First-principles data

Pt3CuAl8 [R-3m, rhombohedral] by DFT (LDA) => total magnetic moment per atom 0.00 μB per atom
MoSiN2 [I-42d] by r2SCANh => V/N 11.0 Å³ per atom
RaTaAsO5 [Pnma, orthorhombic] by DFT-r2SCAN => average surface energy of the equilibrium crystal shape 0.50 J/m2, surface area fraction of the dominant form on the equilibrium crystal shape 51 %, flatness of the Wulff construction 2.26, elongation of the equilibrium crystal shape 1.08, equilibrium morphology sphericity 0.81, 5 nm particle formation energy -2.524 eV atom⁻¹
ordered Mg0.5Cd0.5S0.5Se0.5 [R3m, rhombohedral], Br substitutional on S, 1/7 substitution by DFT-PBEsol => lattice parameter along the a axis 4.218 Å, unit-cell parameter c 20.37 Å, mean distance between the dopant and its 4 nearest neighbours 2.823 Å, volume change per atom 3.107 %
frankdicksonite (BaF2), (111) biaxial strain, ε = -1% by PET-OMat-S (machine-learned potential) => directionally averaged lattice thermal conductivity κL at 300 K 5.817 W/m-K, κL perpendicular to c at 300 K 5.939 W/m-K, lattice thermal conductivity parallel to c (300 K) 5.573 W/m-K, directionally averaged lattice thermal conductivity at 300 K without isotope scattering 5.830 W/m-K [observed: unstrained BaF2 (Fm-3m): thermal conductivity 0.109 W/(cm K) (single crystal, 305 K), thermal conductivity 11.72 W/(m K) (single crystal); unstrained BaF2 (cubic, Fm-3m): thermal conductivity 11.7 W/(m K) (286 K)]
ReTeSe [P-1, triclinic] by r2SCAN+rVV10 => V/N 23.6 Å³ per atom
Sr2YTaO6 [R-3] by DFT-HSE06 => computed smallest direct band-gap energy Eg,dir 5.53 eV [observed: Sr2YTaO6 (P21/c): optical gap 4.7 eV (at room temperature, from the onset of optical absorption)]
AlAs, (111) biaxial strain, ε = -0.8% by DFT-PBE => CBM effective mass 0.32 m₀ [observed: unstrained AlAs (zincblende, F-43m): electron mass 0.35 m_e (X minimum)]
MgSnP [P4/nmm, tetragonal] by MACE-MPA-0 (machine-learned potential) (remark: without LO-TO splitting) => highest-frequency Γ mode without LO–TO splitting 294 cm⁻¹
SrAl2O(BO3)2 [R-3c, rhombohedral] by DFT-r2SCAN => formation enthalpy -3.06 eV atom⁻¹
LiZn2BS4 [Pmn21] by G0W0 from r2SCAN (with r2SCAN's spin-orbit coupling added) => computed lowest direct energy gap at the G0W0 level including spin–orbit interaction 4.83 eV, computed direct QP gap minus fundamental QP gap (G_0W_0, SOC included) 0.09 eV
InAu2Sb [P-6m2, hexagonal] by PET-MAD-S 1.6 (machine-learned potential) => minimum optical phonon frequency ω_min at the Γ point (imaginary modes negative) 57.85 cm⁻¹